First-principles data

crystal; symmetry; system; measured; theory; atomic volume [Å³ per atom]
trigonal C1 N2 Nb2 Ta1; P3m1; -; -; PET-MAD-S 1.6 (machine-learned potential); 11.1
zabuyelite (Li2CO3); C2/c; -; volume = 9.88 Å³/atom (diffraction); r2SCAN meta-GGA; 9.6
rhombohedral Al1 As2 B1; R3m; (0001) biaxial strain, ε = -2.25%; -; PET-OMAD-S (machine-learned potential); 17.5
trigonal C1 Ti3; P-3m1; -; -; DFT (PBE); 14.4
cubic Br1 In1; Fm-3m; -; Br1 In1 (Cmcm): volume = 32.67 Å³/atom (diffraction); r2SCAN meta-GGA; 36.4
cubic In2 Li1 Pt1; Fm-3m; -; -; DFT (PBEsol); 17.3
cubic BaF2; Fm-3m; -; volume = 19.86 Å³/atom (diffraction); DFT-LDA; 18.7
monoclinic Ge2 Pd1 Pt1 Se2; P21; -; -; DFT-LDA; 17.8